{"compound": "CdBeSSe", "space_group": "Pmn21", "system": "(001) biaxial strain, ε = +1.6%", "method": "DFT-r2SCAN", "lattice constant a [Å]": 3.914, "lattice constant b [Å]": 6.969, "lattice constant c [Å]": 6.249, "density [g/cm³]": 4.529, "mean distance to the nearest neighbour [Å]": 2.251, "shortest distance from Be to its first shell of neighbours [Å]": 2.090}
{"compound": "copper indium aluminum telluride (Cu2InAlTe4)", "space_group": "I-42m", "method": "DFT-r2SCAN", "lattice constant a [Å]": 6.132, "lattice constant c [Å]": 12.26, "density [g/cm³]": 5.616, "mean distance to the nearest neighbour [Å]": 2.620, "mean distance from Cu to its 4 nearest neighbours [Å]": 2.582}
{"compound": "hafnium tungsten oxide (HfWO5)", "space_group": "Cc", "method": "DFT-r2SCAN", "lattice constant a [Å]": 13.02, "lattice constant b [Å]": 4.874, "lattice constant c [Å]": 5.622}
{"compound": "InB4P3Sb2", "space_group": "Cm", "method": "r2SCAN+rVV10", "lattice constant a [Å]": 6.211, "lattice constant b [Å]": 3.588, "lattice constant c [Å]": 15.12, "density [g/cm³]": 4.919, "mean distance to the nearest neighbour [Å]": 2.076, "mean distance from In to its 3 nearest neighbours [Å]": 2.414}
{"compound": "ScSI", "space_group": "Pmmn", "method": "PBE+D3", "lattice constant a [Å]": 3.867, "lattice constant b [Å]": 5.056, "lattice constant c [Å]": 8.772}
{"compound": "Ga7P4Sb3", "space_group": "R3m", "system": "(11-20) biaxial strain, ε = +0.75%", "method": "DFT-r2SCAN", "lattice constant a [Å]": 4.081, "lattice constant c [Å]": 70.38, "density [g/cm³]": 4.824, "mean distance to the nearest neighbour [Å]": 2.438, "shortest distance from Sb to its first shell of neighbours [Å]": 2.563, "longest distance from Sb to its first shell of neighbours [Å]": 2.673}
{"compound": "lanthanum silver sulfide (La5AgS8)", "space_group": "I-4", "method": "DFT-r2SCAN", "lattice constant a [Å]": 8.703, "lattice constant c [Å]": 8.795}
{"compound": "cesium silver titanium sulfide (Cs2Ag2TiS4)", "space_group": "P42/mcm", "method": "optB88-vdW", "lattice constant a [Å]": 6.042, "lattice constant c [Å]": 13.649, "observed": "a = 6.024, c = 13.566 Å (153 K, X-ray diffraction)"}
{"compound": "Sr2Zn3Ga4Si", "space_group": "P-4m2", "method": "DFT-r2SCAN", "lattice constant a [Å]": 4.320, "lattice constant c [Å]": 10.75}
{"compound": "NiAu3", "space_group": "C2/m", "method": "DFT-PBEsol", "lattice constant a [Å]": 4.901, "lattice constant b [Å]": 2.830, "lattice constant c [Å]": 9.089, "density [g/cm³]": 17.40, "mean distance to the nearest neighbour [Å]": 2.671, "mean distance from Ni to its 12 nearest neighbours [Å]": 2.725}
{"compound": "Ge3P4", "space_group": "P-43m", "method": "DFT-r2SCAN", "lattice constant a [Å]": 5.225, "density [g/cm³]": 3.979, "mean distance to the nearest neighbour [Å]": 2.356}
{"compound": "Ti-Ta-Co compound TiTaCo", "space_group": "Fmmm", "system": "(010) biaxial strain, ε = +1.5%", "method": "DFT-r2SCAN", "lattice constant a [Å]": 5.114, "lattice constant b [Å]": 8.255, "lattice constant c [Å]": 8.599, "density [g/cm³]": 10.53, "mean distance to the nearest neighbour [Å]": 2.556, "shortest distance from Co to its first shell of neighbours [Å]": 2.535}
{"compound": "Fe-Au-Cu compound Fe2Au6Cu", "space_group": "C2/m", "method": "DFT-PBEsol", "lattice constant a [Å]": 8.564, "lattice constant b [Å]": 4.012, "lattice constant c [Å]": 8.342, "density [g/cm³]": 16.27, "mean distance to the nearest neighbour [Å]": 2.679, "β of the conventional cell [°]": 104.8}
{"compound": "cubic CaZrO3", "method": "r2SCAN0", "lattice constant a [Å]": 4.091, "observed": "a = 4.02 Å (diffraction)"}
{"compound": "wurtzite-stannite Cu2ZnSiS4", "method": "AM05", "lattice constant a [Å]": 7.296, "lattice constant b [Å]": 6.366, "lattice constant c [Å]": 6.080, "observed": "a = 7.437, b = 6.4, c = 6.139 Å (single crystal, 296 K, single-crystal X-ray diffraction, on the paper's own axes)"}
{"compound": "palladium telluride (PdTe5)", "space_group": "P2/m", "system": "In(Pd), 1 of 4 replaced", "method": "DFT-r2SCAN", "lattice constant a [Å]": 5.287, "lattice constant b [Å]": 4.192, "lattice constant c [Å]": 8.250, "mean distance from the doped site to its 6 nearest neighbours [Å]": 2.994, "change in volume per atom [%]": 2.856}